First-principles data

GeINaO6 (space group P312, no. 149) was studied in sX-LDA, where its calculated minimum direct energy gap equals 5.538 eV.
Within HSE06, NaAg2Cl3 (sodium silver chloride) (space group Immm, no. 71) is found to have a calculated minimum direct energy gap of 3.519 eV.
Cs2Rb2HgSb2 (cesium rubidium mercury antimonide) (space group R-3m, no. 166) was studied in DD-RSH-CAM, where its calculated minimum direct energy gap equals 1.925 eV.
Within r²SCAN+rVV10, MgZnO2 (magnesium zinc oxide) (space group Pmmn, no. 59) is found to have a calculated minimum direct energy gap of 3.610 eV. In experiments on MgZnO2 (alloy, P63mc), the band gap is 4.5 eV (film).
Within HSE06, SrHfN2 (strontium hafnium nitride) (space group R-3m, no. 166) (constrained to the CaHfN2 lattice) is found to have a calculated minimum direct energy gap of 1.507 eV.
Within PBEsol, AlBGa2Sb4 (space group I-42m, no. 121) is found to have a calculated minimum direct energy gap of 0.687 eV.
Within CAM-B3LYP, AgIn2SbTe2 (space group I-4m2, no. 119) is found to have a calculated minimum direct energy gap of 2.682 eV.
Within r²SCAN+rVV10, TlCuS (thallium copper sulfide) (space group P4/nmm, no. 129) is found to have a calculated minimum direct energy gap of 0.946 eV.
The (100) surface plane of BeHgS2 (beryllium mercury sulfide) (space group Pna2_1, no. 33) (d_slab = 16.0 Å) was studied in PBEsol, where its calculated minimum direct energy gap equals 1.712 eV.
Within HSE06, scheelite-type ScVO4 (space group I41/a) (+2% biaxial strain in the (110) plane) is found to have a calculated minimum direct energy gap of 3.776 eV. In the lab, unstrained ScVO4 (I41/amd) shows an optical gap of 3.49 eV (77 K, lowest band of the luminescence excitation spectrum).
C4HAs5 (space group P2_1/c, no. 14) was studied in rVV10, where its calculated minimum direct energy gap equals 0.789 eV.
InB3N2P2 (space group Pmm2) (+3% biaxial strain in the (010) plane) was studied in HSE06, where its calculated minimum direct energy gap equals 0.823 eV and its median of the energy distribution of optical transitions equals 2.748 eV.